Simulation summary

When Ba2N (R-3m) is calculated with r²SCAN+rVV10 (remark: without LO-TO splitting), the ω_max(Γ) is 341 cm^-1.
When TlHPO3 (P21/c) is calculated with r²SCAN (remark: without LO-TO splitting), the ω_max(Γ) is 2765 cm^-1.
When PtS₂Cl₂ (C2/m, monoclinic) (uniaxial strain ∥ [010]: +1.6%) is calculated with r²SCAN+D3(BJ) (remark: without LO-TO splitting), the ω_max(Γ) is 459 cm^-1.
When SrSiO3 (Pm-3m) is calculated with GGA-PBEsol (remark: without LO-TO splitting), the ω_max(Γ) is 623 cm^-1.
When CdRhIrTi (F4̄3m, cubic) is calculated with PET-MAD-S 1.6 (machine-learned potential) (remark: without LO-TO splitting), the ω_max(Γ) is 211 cm^-1.
We ran r²SCAN on CuGd₂O₄ (Cmce, orthorhombic) (remark: without LO-TO splitting) and found that its ω_max(Γ) is 605 cm^-1. As measured, CuGd2O4 (I4/mmm) has a highest zone-centre phonon of 545 cm⁻¹ (single crystal, 300 K, infrared reflectance).
When Rb2InBiIBr5 (P1) is calculated with PET-OMat-S (machine-learned potential) (remark: without LO-TO splitting), the ω_max(Γ) is 139 cm^-1.
We ran GGA-PBEsol on CaPt3B (P-6m2) (remark: without LO-TO splitting) and found that its ω_max(Γ) is 549 cm^-1.
We ran GGA-PBEsol on ordered Mg₀.₂₅Cd₀.₇₅Se₀.₂₅Te₀.₇₅ (Pm, monoclinic) (remark: without LO-TO splitting) and found that its ω_max(Γ) is 268 cm^-1.
When MgCa₂O₃ (P3̄m1, trigonal) is calculated with MACE-MPA-0 (machine-learned potential) (remark: without LO-TO splitting), the ω_max(Γ) is 545 cm^-1.
We ran GGA-PBEsol on ordered Cs₀.₅Rb₀.₅CdP (P4mm, tetragonal) (remark: without LO-TO splitting) and found that its ω_max(Γ) is 247 cm^-1.
When RuGe2 (Pnnm) (on the lattice of PtGe2) is calculated with HSE (remark: without LO-TO splitting), the ω_max(Γ) is 354 cm^-1.
We ran MEAM (force field) on Cu₄Ni₃ (C2/m, monoclinic) (remark: without LO-TO splitting) and found that its ω_max(Γ) is 270 cm^-1.
We ran r²SCAN+U on ZnVO(SeO3)2 (P21/c) (remark: without LO-TO splitting) and found that its ω_max(Γ) is 1016 cm^-1.
We ran PET-OMat-S (machine-learned potential) on FeMn₂ (C2/c, monoclinic) (remark: without LO-TO splitting) and found that its ω_max(Γ) is 288 cm^-1.
When SiO₂ (Cc, monoclinic) ((010)-plane biaxial strain: +0.8%) is calculated with GGA-PBEsol (remark: without LO-TO splitting), the ω_max(Γ) is 1224 cm^-1. As measured, unstrained SiO2 (P42/mnm) has a highest zone-centre phonon of 966.2 cm⁻¹ (Raman).
We ran r²SCAN+rVV10 on SnSiS3 (P21/c) (remark: without LO-TO splitting) and found that its ω_max(Γ) is 587 cm^-1.
We ran PET-OMat-S (machine-learned potential) on AlLa₅ (Cmmm, orthorhombic) (remark: without LO-TO splitting) and found that its ω_max(Γ) is 156 cm^-1.
We ran rVV10 on PtVSSe₃ (P3m1, trigonal) (remark: without LO-TO splitting) and found that its ω_max(Γ) is 268 cm^-1.
We ran PET-MAD-S 1.6 (machine-learned potential) on Rb₆OPo₂ (P3̄m1, trigonal) (remark: without LO-TO splitting) and found that its ω_max(Γ) is 265 cm^-1.
We ran GGA-PBEsol on Sb₂AlNAs₂ (P3m1, trigonal) (remark: without LO-TO splitting) and found that its ω_max(Γ) is 396 cm^-1.
When ordered Cd₀.₆Hg₀.₄S₀.₈Te₀.₂ (R3m, rhombohedral) is calculated with GGA-PBEsol (remark: without LO-TO splitting), the ω_max(Γ) is 283 cm^-1.
When ZnCaLiF₆ (P312, trigonal) is calculated with r²SCAN (remark: without LO-TO splitting), the ω_max(Γ) is 468 cm^-1.
When La2Ti3O9 (C2/m) is calculated with r²SCAN (remark: has imaginary modes; without LO-TO splitting), the ω_max(Γ) is 861 cm^-1.